First-principles data

MACE-MPA-0 (machine-learned potential) predicts that Ti₆Co₅Fe (space group Immm, no. 71) has a compression modulus of 161 GPa.
r²SCAN+U gives Mn₃Ga₂O₈ (space group C2/m, no. 12) (for T = 300 K) a phononic part of the thermal conductivity of 12 W/m-K, a κ_lat without phonon-isotope scattering of 12 W/m-K, a lattice contribution to the thermal conductivity with 100 nm grains of 6.9 W/m-K, a lattice heat diffusivity of 4.2 mm²/s, a volumetric specific heat at constant volume of 2.78 MJ/(m³ K) and a heat-capacity-weighted mean anharmonic linewidth relative to frequency (%) of 1.6.
r²SCAN+rVV10 shifted to the HSE06 gap predicts that Ba₂Zn₂As₃ (space group C2/m, no. 12) has a principal index of refraction at λ = 589 nm with vibration direction 54° from c of 3.68, a refractive index at 589 nm for light polarized along b of 3.80 and a principal refractive index at 589 nm (17° from a) of 4.02.
r²SCAN and HSE06 predicts that Mg₂ScCr₃S₈ (space group R3̄m, no. 166) has a vibrational frequency with the highest IR intensity of 291 cm⁻¹, a band strength A of the most intense IR absorption of 1607 km/mol, a total intensity of the IR-active modes of 6005 km/mol and a maximum polar-mode LO frequency ω_LO of 419 cm⁻¹.
r²SCAN gives SrMgNi₄ (space group F4̄3m, no. 216) a net spin moment of 0.24 μB/atom.
r²SCAN gives BaNi3Zn2 (space group P6/mmm) an occupation n_5p per Ba atom of 6.0, an E_F-referenced center of mass of the occupied Ba 5p partial DOS of -13.29 eV, an occupation n_3d per Ni atom of 9.1, an E_F-referenced center of mass of the occupied Ni 3d partial DOS of -1.47 eV, an occupation n_3d per Zn atom of 10 and an E_F-referenced center of mass of the occupied Zn 3d partial DOS of -7.34 eV.
r²SCAN predicts that ThPt₂ (space group I4/mmm, no. 139) has an imaginary dielectric function ε_2 (interband only) at 3 eV of 27 and an imaginary dielectric function ε_2 (interband only) at 5 eV of 11.
r²SCAN with HSE06 band edges predicts that Moᵢ in MoO₃ (space group Pna2₁, no. 33) (in the growth environment that most promotes this defect) (remark: further charges may be stable) has a formation energy at the VBM for charge state +6 of -12.04 eV.
MACE-MPA-0 (machine-learned potential) predicts that AgAlS2 (space group P42/m) has a lowest optical phonon frequency at Γ (imaginary shown as negative) of 47.07 cm⁻¹.
r²SCAN gives ZrTi₃Ni₂ (space group C2/m, no. 12) an EFG tensor eigenvalue V_zz for Zr of 3.82 ×10²¹ V/m², an asymmetry parameter η of the Zr EFG tensor of 0.31, a Zr quadrupolar coupling constant C_Q (absolute value) of 16.3 MHz and a highest nuclear quadrupole resonance frequency of zirconium of 4.78 MHz.
r²SCAN predicts that YCoC₂ (space group Cmcm, no. 63) has an Y 4d projected DOS at the Fermi level (states/eV per Y atom) of 0.10, a Co 3d projected DOS at the Fermi level (states/eV per Co atom) of 0.21 and a C 2p projected DOS at the Fermi level (states/eV per C atom) of 0.057.
r²SCAN+rVV10 predicts that Cu₂MgSiTe₄ (space group I4̄2m, no. 121) has a compression modulus of 55 GPa.
r²SCAN with HSE06 band edges predicts that v_As in BeZnSn₂As₄ (space group I4̄, no. 82) has a ZPL energy for electron capture by the 0 charge state of 0.61 eV, a Franck–Condon shift for electron capture at charge 0 of 0.16 eV, an average phonon energy for electron capture in charge state 0 of 20 meV, a lower bound to the Huang-Rhys S factor for electron capture at a centre in charge state 0 of 7.9, a classical barrier height E_b for radiationless electron capture at defect charge 0 of 0.31 eV and a peak emission energy E_em for electron capture at charge 0 (if radiative) of 0.45 eV.
r²SCAN shifted to the HSE06 gap predicts that KNi₂Se₃ (space group R3̄m, no. 166) has a calculated absorption onset relative to the band gap of 0.05 eV, a direct absorption onset at α = 10 μm⁻¹ of 1.48 eV, a direct contribution to the absorption coefficient at 589 nm of 36 per μm and a maximum theoretical PV efficiency for a 0.5-micrometer-thick absorber (direct absorption only) of 30.0 %.
HSEsol gives MgZn₃S₄ (space group I4̄2m, no. 121) a calculated smallest direct gap of 3.54 eV, a mass density of 3.61 g cm⁻³ and a decomposition energy ΔE_d (compound minus competing phases) of 24 meV per atom. Measurements on Zn0.75Mg0.25S (alloy, P63mc) find a band gap of 3.95 eV (film, 300 K, optical transmission).
r²SCAN+rVV10 gives B3 AlSb (100) with a tetragonal TaMoN (001) overlayer a minimum interfacial distance of 1.92 angstrom and an interface dipole barrier of -1.90 eV.
r²SCAN gives Cr₂FeIrN (space group Pmm2, no. 25) a compression modulus of 190 GPa.
r²SCAN predicts that Rb₂Mg(CO₃)₂ (space group R3̄m, no. 166) has a Mg quadrupolar coupling constant C_Q (absolute value) of 3.63 MHz, a highest nuclear quadrupole resonance frequency of magnesium of 1.09 MHz, an EFG tensor eigenvalue V_zz for C of 3.00 ×10²¹ V/m², an asymmetry parameter η of the C EFG tensor of 0.00, an EFG tensor eigenvalue V_zz for O of -13.4 ×10²¹ V/m² and an asymmetry parameter η of the O EFG tensor of 0.95.
r²SCAN gives the (100) surface of VIr4Be3 (space group Pmmn) a surface energy σ of 3.01 J m⁻².
PET-OMat-S+D3(BJ) (machine-learned potential) gives YHgNS (space group R3̄m, no. 166) (remark: doubtful: the cell is unstable against strain in DFT) a compression modulus of 47 GPa.
r²SCAN+U predicts that BaCrF₆ (space group C2/m, no. 12) has an electron effective mass m_e* at 3° from c of 9.4 m₀ and an effective mass of electrons at an angle of 3° to the normal of the (100) plane of 44 m₀.
r²SCAN+rVV10 gives wurtz-stannite Ag₂CdSiS₄ a compression modulus of 64 GPa.
r²SCAN gives Ca2HfO4 (space group Pbam) a compression modulus of 137 GPa.
r²SCAN+SOC predicts that NbW₃ (space group Immm, no. 71) (under an applied pressure of 8 GPa) has a volume of 15.9 Å^3/atom.